Calculated properties

InHf3N2 (space group P63/mmc) by r2SCAN meta-GGA => density 12.56 g/cm³, ΔE vs. competing phases 27 meV/atom, cohesive energy 6.60 eV atom⁻¹, total density of states (TDOS) at EF 0.39 per eV per atom
(101) As2SeS2 surface (space group P21/c), top layer AsSeS, then As2S2 by r²SCAN+rVV10 => outward displacement of the outermost Se atoms relative to the slab centre -0.26 Å, outward displacement of the outermost As atoms relative to the slab centre 0.31 Å, outward displacement of the outermost S atoms relative to the slab centre 1.13 Å
In5Sn (space group C2/m) by r2SCAN meta-GGA => principal component of the electric field gradient at the tin site -9.04 ×10²¹ V/m², Sn quadrupolar asymmetry parameter ηQ 0.43
zinc-blende GaP (space group F-43m), substitutional W on the Ga site, 1-in-16 replacement by DD-PBE0 => computed largest Eg near the Fermi energy 0.578 eV, computed HOMO-LUMO gap 0.000 eV, total spin magnetic moment of the cell 1 μ_B, maximum site-projected spin moment 0.552 μ_B; vs lab value: undoped GaP (zinc blende, F-43m): band gap = 2.26 eV (indirect)
FeCoPd4 (space group P4/mmm) by r2SCAN meta-GGA => number of 3d electrons per iron atom in filled states 6.5, band center ε_3d − EF of occupied Fe states -3.45 eV, number of 3d electrons per cobalt atom in filled states 7.6, band center ε_3d − EF of occupied Co states -2.75 eV, number of 4d electrons per palladium atom in filled states 9.3, band center ε_4d − EF of occupied Pd states -3.00 eV
(110) NbPt2 surface (space group Immm), top layer NbPt2, then NbPt2 by r2SCAN meta-GGA => surface energy σ 1.98 J/m^2
Zr5PdIn4 (space group P4/mmm) by r2SCAN meta-GGA => average Bader volume of Zr 17.6 Å³, average Bader volume of Pd 22.2 Å³, average Bader volume of In 25.4 Å³
RbMoO3(IO3) (space group Pna21) by r²SCAN with HSE06 band edges => n-type pinning energy below the conduction band minimum 1.06 eV
wolframite InNbO4, neutral Nb monovacancy, Nb-rich conditions by r2SCAN meta-GGA => defect formation energy 15.15 eV
Ba2CeMg2Bi4 (space group C2/m) by r²SCAN+rVV10 => abs(CQ) for Mg 2.55 MHz, maximum magnesium nuclear quadrupole resonance (NQR) frequency 0.719 MHz
La2O2Se (space group P-3m1) by r²SCAN+rVV10 => cell volume per atom 20.6 A^3/atom; vs lab value: volume = 20.44 Å³/atom (diffraction)
BaNiSn2 (space group R-3m) by r2SCAN meta-GGA => CIELAB lightness L* 67, CIE 1976 a* coordinate -2, yellowness (b*) -6, metric chroma C*ab 6
NaVO2F2 (space group P21), substitutional Cl on the O site, Wyckoff position 2a (0.22, 0.04, 0.56) by r²SCAN with HSE06 band edges (remark: further charges may be stable) => zero-phonon line for hole capture in charge state 0 2.56 eV, relaxation energy E_rel (hole capture, initial charge 0) 0.83 eV, average phonon energy ⟨ħω⟩ for hole trapping at a defect of charge 0 78 meV, lower bound on the Huang–Rhys factor S for hole capture in charge state 0 10.6, luminescence band maximum for radiative capture of a hole by the defect with charge 0 1.73 eV
CsScVBr6 (space group P312) by r²SCAN+U+rVV10 => V local moment 2.58 μ_B
Ca(PF6)F (space group P-1) by r²SCAN shifted to the HSE06 gap => absorption threshold for vertical transitions at α = 1 μm⁻¹ 10.02 eV, computed absorption onset energy minus bandgap 0.25 eV, absorption threshold for vertical transitions at α = 10 μm⁻¹ 10.90 eV, direct-transition absorption coefficient α(589 nm) 0.00 per μm, ideal solar cell efficiency η (thickness L = 0.5 μm, direct absorption) 0.0 %
BaPdThTe3 (space group Cmcm) by r²SCAN+rVV10 => formation energy per atom -1.49 eV atom⁻¹
BaCo4Sb2O12 (space group I4/m), at 300 K by r²SCAN+U => lattice heat conductivity 11 W m-1 K-1, lattice thermal conductivity κl in the absence of isotopic disorder 12 W m-1 K-1, κph with boundary scattering for 100 nm grains 7.0 W m-1 K-1, lattice thermal diffusivity 4.4 mm²/s, CV per unit volume 2.58 MJ/(m³ K), heat-capacity-weighted mean anharmonic linewidth relative to frequency (%) 0.59
SrBi5O9 (space group P1) by r²SCAN+rVV10 => cell volume per atom 17.1 A^3/atom
Y6NiSe5 (space group C2/m) by r2SCAN meta-GGA => real part of the relative permittivity at 633 nm 1.7, imaginary part of the dielectric function at 633 nm 5.6
BaCaSi (space group Pnma) by r²SCAN+rVV10 => formation energy per atom -0.55 eV atom⁻¹
LuPtSn (space group P31m), neutral Sn-on-Pt antisite defect (next to 3 Lu and 6 Sn), calculated in a cell of 27 atoms by HISS => density of electronic states g(E) within roughly 0.4 eV on either side of the Fermi level 0.223 states/eV per atom
C12H10Cl2N2 (space group P21/c) by r²SCAN+rVV10 => shortest C–H distance 1.08 Å, shortest C–N distance 1.33 Å, shortest C–Cl distance 1.83 Å
Pnma PtSi (100)/Fm-3m ZrO2 (111) by r²SCAN+rVV10 (remark: this method failed a lab check: work of separation) => interfacial work of separation 1.90 J/m^2
LaFe2Si2 (space group I4/mmm), (105) surface, no spin by GGA-PBEsol => WF 3.42 eV
Sr2Zn4Ge3Bi (space group P-4m2) by r2SCAN meta-GGA => CIELAB lightness L* 77, CIE 1976 a* coordinate 0.00, yellowness (b*) -4, metric chroma C*ab 4
Ca2Pd2P (space group Immm) by r2SCAN meta-GGA => number of 4d electrons per palladium atom in filled states 9.5, band center ε_4d − EF of occupied Pd states -3.31 eV, number of 3p electrons per phosphorus atom in filled states 4.3, band center ε_3p − EF of occupied P states -3.45 eV
(ClO2)BF4 (space group Cc) by r²SCAN+rVV10 => mean on-site force constant Φii of B 568 N/m, mean on-site force constant Φii of Cl 798 N/m, mean on-site force constant Φii of O 375 N/m, mean on-site force constant Φii of F 216 N/m
Al2Cu3Ge (space group R-3m) by SG4 => cell volume per atom 13.7 A^3/atom
C26H24Br2CuN4O8 (space group P-1) by r²SCAN+rVV10 => electron effective mass for density of states calculations 13 m_e, CB effective density of states at 300 K 1.1e+21 per cm³, E(next same-spin CB) − E(lowest CB) 0.38 eV, separation between the spin-up and spin-down conduction band minima 0.38 eV, mh* (DOS) 15 m_e, effective valence band density of states (300 K) 1.4e+21 per cm³
C11H20AuClN2 (space group C2/c) by r²SCAN+rVV10 => E(VB) − E(VB−1) 0.00 eV
kyawthuite (BiSbO4), substitutional Cr on the Sb site by r²SCAN with HSE06 band edges => PL FWHM (300 K, hole capture, initial charge -2) 0.54 eV
MnFeIr2 (space group I-4m2) by HSE06 hybrid DFT => density of electronic states g(E) within roughly 0.2 eV on either side of the Fermi level 0.466 states/eV per atom, spin polarization near the Fermi level -10.59 %, maximum site-projected spin moment 3.975 μ_B